DFT results

With the RPA on the volume (on r²SCAN's orbitals), we obtain for hexagonal Li₃WO₄(OH) (P6₃mc) a V_RPA of 14.38 Å³/atom.
Calculations on Zn2SiO4 (I-42d) with the RPA on the volume (on r²SCAN's orbitals) yield a V_RPA of 11.44 Å³/atom. In experiments on Zn2SiO4 (R-3), the volume is 12.46 Å³/atom (diffraction).
Calculations on CsK(OH)2 (I4/mcm) with the RPA on the volume (on r²SCAN's orbitals) yield a V_RPA of 16.61 Å³/atom.